Bi₂TiO₅ in Pnma, holes | HSE06+SOC | S at carrier concentration 1e+18 cm⁻³ and T = 300 K 653 uV/K | S at carrier concentration 1e+19 cm⁻³ and T = 300 K 454 uV/K | S at carrier concentration 1e+20 cm⁻³ and T = 300 K 257 uV/K | S at carrier concentration 1e+21 cm⁻³ and T = 300 K 86 uV/K
SrLaAsS in R3m | r2SCAN+rVV10 and r2SCAN | ν of the strongest IR band 145 cm-1 | absolute infrared intensity of the most intense band 866 km/mol | total IR intensity 1826 km/mol | largest ωLO among the polar modes 256 cm-1
MgMo2O7 in P21, electrons | r2SCAN+SOC (remark: The electrons are so heavy that they may hop rather than move in bands, which the calculation assumes) | max. power factor/τ (T = 300 K) 4.5 ×10¹⁰ W/(m K² s) | max. power factor/τ (T = 600 K) 4.5 ×10¹⁰ W/(m K² s) | max. power factor/τ (T = 900 K) 4.1 ×10¹⁰ W/(m K² s)
Tl₃YBi₂S₆ in C2/m | r2SCAN+rVV10 | shortest Y–S distance 2.76 Å | shortest Bi–S distance 2.83 Å | shortest Tl–S distance 3.17 Å
Fr2CuBrCl6 in I4/mmm | r2SCAN+rVV10 | bromine electric field gradient (Vzz) 109 ×10²¹ V/m² | η of the EFG at Br 0.00 | size of the Br NMR quadrupolar coupling CQ 810 MHz | highest NQR transition frequency for Br 405 MHz
Tm(SeO₃)F in P2₁/c | DFT (r2SCAN) | average Bader volume per Tm atom 11.8 Å^3 | average Bader volume per Se atom 13.3 Å^3 | average Bader volume per O atom 13.4 Å^3 | average Bader volume per F atom 12.2 Å^3
Ni3In2Se2 in R-3m, at 16 GPa | DFT (r2SCAN) | V/N 15.0 Å^3/atom
Ga3AlPAs3 in Pmm2, Zn substituting for Al, 1 in 4 | WC (remark: doubtful: it includes the strain energy of another functional's geometry) | substitutional energy 0.99 eV
BiPdScSe₃ in P2₁/m | r2SCAN+rVV10 | V/N 22.8 Å^3/atom
CaLa₂Mn₃O₉ in P3̄c1 | r2SCAN+U | resistivity × MFP, worst axis 38.8 ×10⁻¹⁶ Ω m² | transport spin polarisation 100 %
Ba2OF2 in P42/mcm | hybrid DFT (HSE06) | calculated VBM–CBM gap 3.61 eV
C₁₄H₁₈ in P2₁/c | r2SCAN+rVV10 | second-order elastic constant C44 7.9 GPa | second-order elastic constant C55 9.2 GPa | second-order elastic constant C66 11.6 GPa | second-order elastic constant C15 0.3 GPa | second-order elastic constant C25 5.2 GPa | second-order elastic constant C35 -4.6 GPa
Mn3AlTe6 in Pm | r2SCAN+rVV10 | formation energy per atom -0.46 eV per atom
CuScHfSe₄ in Imma, Mn atom occupying a Hf lattice site | r2SCAN with HSE06 band edges | acceptor ionization energy (0/−) 0.32 eV | acceptor level (0/−) below Ec 0.27 eV | double acceptor level (−/2−) above Ev 0.50 eV | double acceptor level (−/2−) below Ec 0.09 eV
Sr₂Zn₃Ga in Fmmm | DFT (r2SCAN) | volume-normalised absorption cross-section of a small spherical particle in water over 400–700 nm 40 μm²/μm³ | volume-normalised absorption cross-section of a small spherical particle in water over 700–1350 nm 4.7 μm²/μm³
perovskite lanthanum lutetium oxide, (100) slab | HSE06, as a correction to r2SCAN+rVV10 | surface IP_HSE06 6.48 eV | HSE06 electron affinity of the most stable surface 0.09 eV
Ba2CaC6O6N6 in R-3 | hybrid DFT (HSE06) | calculated min. direct gap 6.06 eV
C₂₂H₁₂Te₄ in P1̄ | r2SCAN+D3(BJ) (remark: doubtful: two programs disagree under rVV10) | cell parameter along the c axis 17.87 Å
kesterite CZTSe in I4̄, Al atom occupying a Zn lattice site | hybrid DFT (HSE06) | donor level (+/0) above Ev 0.99 eV | donor ionization energy (+/0) 0.00 eV
Y2NiRuAl in Imm2 | DFT (r2SCAN) | density of states at the Fermi level 0.59 per eV per atom
Sc₄Ru₂Zn in R3̄m | DFT (r2SCAN) | average Bader volume per Sc atom 12.1 Å^3 | average Bader volume per Ru atom 32.0 Å^3 | average Bader volume per Zn atom 18.9 Å^3
orthorhombic-I HfO2 in Pbca | DFT (r2SCAN) | calculated minimum vertical band gap in the presence of SOC 4.97 eV [observed: HfO2 (monoclinic, P21/c): smallest direct gap = 5.61 eV (powder, 300 K, diffuse reflectance)]
ZrTaGe₂Si₂ in C2/m | hybrid DFT (HSE06) | calculated VBM–CBM gap 0.00 eV
Zr2PdAs3 in P-4m2 | DFT (r2SCAN) | calculated density 7.527 g/cm³ | average nearest-neighbor distance ⟨dNN⟩ 2.716 Å | lattice parameter a 3.724 Å | cell parameter along the c axis 8.170 Å | avg. 1NN shell distance (As site) 2.777 Å